DFT results

Formula  Symmetry  Case  Theory  Remark  Result  expt.
tetragonal CoPt$_{3}$Sc$_{2}$Si$_{4}$  P-4m2  -  DFT (r2SCAN)  -  number of electrons in occupied 3d states per Sc atom 1.8; occupied Sc 3d band center relative to the Fermi level -2.23 eV; number of electrons in occupied 3d states per Co atom 8.0; occupied Co 3d band center relative to the Fermi level -1.96 eV; number of electrons in occupied 5d states per Pt atom 8.9; occupied Pt 5d band center relative to the Fermi level -4.89 eV  -
tetragonal Au$_{2}$Ca$_{2}$Sn  P4/mbm  -  DFT (r2SCAN)  -  σ$_{abs}$/V for a small spherical nanoparticle in water at λ = 400–700 nm 25 μm²/μm³; σ$_{abs}$/V for a small spherical nanoparticle in water at λ = 700–1350 nm 4.9 μm²/μm³  -
TeF4  C2221  no spin  r²SCAN+rVV10  -  cell volume per atom 14.6 Å^3/atom  TeF4 (P212121): volume = 16.07 Å³/atom (diffraction)
monoclinic Ge$_{2}$PPd$_{8}$  C2/m  -  DFT (r2SCAN)  -  ω$_{p}$ 4.39 eV; root-mean-square Fermi velocity 5.93 ×10⁵ m/s; resistivity–mean free path product (ρλ) 16.0 ×10⁻¹⁶ Ω m²; minimum plasma frequency 3.38 eV; maximum plasma frequency 5.32 eV; figure of merit ρλ along the optimal transport axis 11.9 ×10⁻¹⁶ Ω m²  -
ScMo2AlC2  P63/mmc  -  DFT (r2SCAN)  -  Mo NQCC (absolute value) 0.278 MHz; highest-frequency Mo NQR line 0.083 MHz; EFG V$_{zz}$ (Al) -3.77 ×10²¹ V/m²; EFG asymmetry parameter η at the Al site 0.00; Al NQCC (absolute value) 13.4 MHz; highest-frequency Al NQR line 4.01 MHz  -
orthorhombic Al$_{2}$BInP$_{4}$  Amm2  -  DFT (r2SCAN)  -  compression modulus 89 GPa  -
MoO3  Pna21  at 300 K  DFT (r2SCAN)  -  100 × F$_{cubic}$/F$_{harmonic}$ at classical thermal displacements 13; percent of heat-carrying phonon scattering due to four-phonon processes 12; tunnelling contribution as a percentage of thermal conductivity 11  -
tetragonal AuNi  P4/nmm  (110) slab, 8.0 Å film  PBEsol+DMFT  -  largest long-lived d-shell local moment in the paramagnetic state 0.723 Bohr magnetons; maximum instantaneous local moment of a d shell 1.036 Bohr magnetons; quasiparticle mass enhancement factor m*/m$_{b}$ 4.778  -
monoclinic Cs$_{2}$HKO$_{8}$S$_{2}$  C2/m  -  DFT (r2SCAN)  -  electron effective mass m* 0.49 m_e  -
diamond cubic Si  Fd-3m  Bi on Si's site  hybrid DFT (HSE06)  further charges may be stable  ε(+/0) − E$_{v}$ 1.12 eV; E$_{c}$ − ε(+/0) 0.03 eV  Si (Fd-3m): defect level below the conduction band = 69 meV (for Bi, donor ground state), defect level below the conduction band = 0.069 eV (for Bi, donor, ground state)
tetragonal GeLaPRu$_{2}$  I4mm  -  DFT (r2SCAN)  -  number of electrons in occupied 5d states per La atom 2.1; occupied La 5d band center relative to the Fermi level -2.96 eV; number of electrons in occupied 4f states per La atom 0.2; occupied La 4f band center relative to the Fermi level -2.08 eV; number of electrons in occupied 4d states per Ru atom 7.4; occupied Ru 4d band center relative to the Fermi level -2.74 eV  -
monoclinic Mo$_{2}$O$_{7}$Zn  P2$_{1}$  -  DFT (r2SCAN)  -  stiffness coefficient c$_{44}$ 5.6 GPa; stiffness coefficient c$_{55}$ 12.7 GPa; stiffness coefficient c$_{66}$ 7.4 GPa; stiffness coefficient c$_{15}$ -3.0 GPa; stiffness coefficient c$_{25}$ 1.6 GPa; stiffness coefficient c$_{35}$ -5.7 GPa  -
chalcopyrite AgInS2  I-42d  holes  r²SCAN with spin–orbit coupling  The undoped crystal's own electrons and holes change the coefficient by 10 μV/K or more up to 10¹⁸ per cm³ at 900 K, and the second set's often at heavier doping and lower temperature too. Those values hang on the gap, and on giving electrons and holes the same relaxation time. r2SCAN usually makes a gap too narrow. HSE06 gives these bands a gap of 1.48 eV  peak relaxation-time-normalized power factor at 300 K 10 ×10¹⁰ W/(m K² s); peak relaxation-time-normalized power factor at 600 K 31 ×10¹⁰ W/(m K² s); peak relaxation-time-normalized power factor at 900 K 48 ×10¹⁰ W/(m K² s)  -
monoclinic Ca$_{4}$IrPt  C2/c  -  DFT (r2SCAN)  -  number of electrons in occupied 5d states per Ir atom 8.8; occupied Ir 5d band center relative to the Fermi level -1.91 eV; number of electrons in occupied 5d states per Pt atom 9.6; occupied Pt 5d band center relative to the Fermi level -2.88 eV  -
monoclinic C$_{4}$HfMoTi$_{2}$  C2/m  -  rMS-RPBEl  doubtful: it includes the strain energy of another functional's geometry  heat of formation -0.69 eV/atom  -
hexagonal Ag$_{2}$SrZn$_{3}$  P6/mmm  -  DFT (r2SCAN)  -  interband ε$_{2}$ at 3 eV 6.1; interband ε$_{2}$ at 5 eV 5.3  -